Q: What does HSE06 give for PdRb2H4 (P42/mnm, No. 136)?
A: The calculated smallest direct band-gap energy Eg,dir is 4.33 eV and the calculated Eg (with SOC) is 4.29 eV.

Task: estimate the HSE06 result for MgV4Sb2P6O24 (C2, No. 5).
Answer: calculated smallest direct band-gap energy Eg,dir 1.34 eV and calculated Eg (with SOC) 1.34 eV

Task: estimate the r2SCAN0 result for rock-salt lithium bromide (Fm-3m, No. 225).
Answer: calculated smallest direct band-gap energy Eg,dir 7.47 eV
Measurements on it find a band gap of 7.6 eV (NaCl structure).

Task: estimate the HSE06 result for MgTaVO6 (P42nm).
Answer: calculated smallest direct band-gap energy Eg,dir 2.28 eV, calculated Eg (with SOC) 2.29 eV and calculated minimum direct band gap with spin-orbit coupling 2.29 eV

Q: What does HSE06 give for C10H15ClN4OSZn (P-1, No. 2)?
A: The calculated smallest direct band-gap energy Eg,dir is 2.80 eV and the calculated Eg (with SOC) is 2.73 eV.

Task: estimate the HSE06 result for BiGeF7 (P21, No. 4).
Answer: calculated smallest direct band-gap energy Eg,dir 6.54 eV, calculated Eg (with SOC) 5.36 eV and calculated minimum direct band gap with spin-orbit coupling 5.58 eV

Task: estimate the HSE06 result for MgMnVB2O6 (Pnn2, No. 34).
Answer: calculated smallest direct band-gap energy Eg,dir 3.15 eV

Task: estimate the r2SCAN+U result for VCdCuO4 (Cmcm, No. 63).
Answer: calculated smallest direct band-gap energy Eg,dir 1.86 eV

Q: What does HSE06 give for TlKSiSeS2 (C2/m, No. 12)?
A: The calculated smallest direct band-gap energy Eg,dir is 2.99 eV, the calculated Eg (with SOC) is 2.61 eV and the calculated minimum direct band gap with spin-orbit coupling is 2.81 eV.

Q: What does HSE06 give for SnGe2S6 (C2/c)?
A: The calculated smallest direct band-gap energy Eg,dir is 2.87 eV, the calculated Eg (with SOC) is 2.81 eV and the calculated minimum direct band gap with spin-orbit coupling is 2.86 eV.

Task: estimate the HSE06 result for Cu2CdSiS4 (Pmn21).
Answer: calculated smallest direct band-gap energy Eg,dir 2.33 eV, ρ 4.22 g/cm3 and energy above the lowest-energy combination of other phases -31 meV/atom
In experiments on it, the band gap is 2.45 eV (orthorhombic) and the density is 4.258 g/cm³ (wurtz-stannite, 300 K, X-ray).

Task: estimate the HSE06 result for Sc2GeTe4 (C2/m, No. 12).
Answer: calculated smallest direct band-gap energy Eg,dir 1.24 eV, calculated Eg (with SOC) 0.66 eV and calculated minimum direct band gap with spin-orbit coupling 1.03 eV

Task: estimate the HSE06 result for yttrium(III) selenide (P21/m, No. 11).
Answer: calculated smallest direct band-gap energy Eg,dir 2.31 eV and calculated Eg (with SOC) 2.23 eV

Task: estimate the HSE06 result for rhombohedral tin(II) telluride.
Answer: calculated smallest direct band-gap energy Eg,dir 0.34 eV
In experiments on SnTe (NaCl type, Fm-3m), the band gap is 0.18 eV (at L).

Task: estimate the HSE06 result for RbK3F4 (Cmmm).
Answer: calculated smallest direct band-gap energy Eg,dir 8.04 eV and calculated Eg (with SOC) 8.01 eV

Task: estimate the GW (G0W0 from r2SCAN) result for Cd2TeS (I-42d).
Answer: calculated smallest direct band-gap energy Eg,dir 1.84 eV, quasiparticle weight at the valence band maximum 0.77, quasiparticle renormalization factor Z at the CBM 0.80, calculated Eg (with SOC) 1.72 eV and calculated minimum direct band gap with spin-orbit coupling 1.72 eV

Q: What does HSE06 give for TlK6F12 (R-3, No. 148)?
A: The calculated smallest direct band-gap energy Eg,dir is 3.15 eV and the calculated Eg (with SOC) is 3.10 eV.

Q: What does SCAN give for rhombohedral antimony(III) telluride (R-3m, No. 166)?
A: The calculated smallest direct band-gap energy Eg,dir is 0.30 eV.

Task: estimate the HSE06 result for monoclinic indium vanadate (C2/m, No. 12).
Answer: calculated smallest direct band-gap energy Eg,dir 4.68 eV

Q: What does HSE06+D3 give for RbCuZrS3 (Cmcm)?
A: The calculated smallest direct band-gap energy Eg,dir is 1.47 eV.
Experimentally, it has a band gap of 1.44 eV (diffuse reflectance).

Q: What does HSE06 give for LuB3O6 (R3c, No. 161)?
A: The calculated smallest direct band-gap energy Eg,dir is 6.90 eV.

Task: estimate the HSE06 result for RuAl2 (I4/mmm).
Answer: calculated smallest direct band-gap energy Eg,dir 1.18 eV

Q: What does HSE06 give for RuMnRbCl6 (P312, No. 149)?
A: The calculated smallest direct band-gap energy Eg,dir is 1.97 eV.

Q: What does HSE06 give for K5FrI6 (C2/m, No. 12)?
A: The calculated smallest direct band-gap energy Eg,dir is 4.84 eV, the calculated Eg (with SOC) is 4.50 eV and the calculated minimum direct band gap with spin-orbit coupling is 4.50 eV.

Task: estimate the HSE06 result for Ga2In2AuAg3Te8 (P2, No. 3).
Answer: calculated smallest direct band-gap energy Eg,dir 0.86 eV

Q: What does HSE06 give for VTlCl3 (P63/mmc, No. 194)?
A: The calculated smallest direct band-gap energy Eg,dir is 3.58 eV and the calculated Eg (with SOC) is 3.01 eV.

Q: What does HSE06 give for GdNaTe2 (R-3m, No. 166)?
A: The calculated smallest direct band-gap energy Eg,dir is 1.97 eV and the calculated Eg (with SOC) is 1.55 eV.

Task: estimate the r2SCAN+rVV10 result for Th2CeSr3P6 (C2/m, No. 12).
Answer: calculated smallest direct band-gap energy Eg,dir 0.86 eV and calculated Eg (with SOC) 0.74 eV

Task: estimate the r2SCAN result for LiBiZnO4 (Imma).
Answer: calculated smallest direct band-gap energy Eg,dir 0.81 eV and calculated Eg (with SOC) 0.84 eV

Task: estimate the HSE06 result for Al2GeO5 (Pnnm, No. 58).
Answer: calculated smallest direct band-gap energy Eg,dir 5.70 eV and calculated Eg (with SOC) 5.70 eV

Q: What does HSE06 give for GaAgSi2As4 (I-4, No. 82)?
A: The calculated smallest direct band-gap energy Eg,dir is 0.90 eV and the calculated Eg (with SOC) is 0.82 eV.

Task: estimate the CAM-B3LYP result for pyrite-type manganese diselenide (on the r2SCAN structure).
Answer: calculated smallest direct band-gap energy Eg,dir 4.69 eV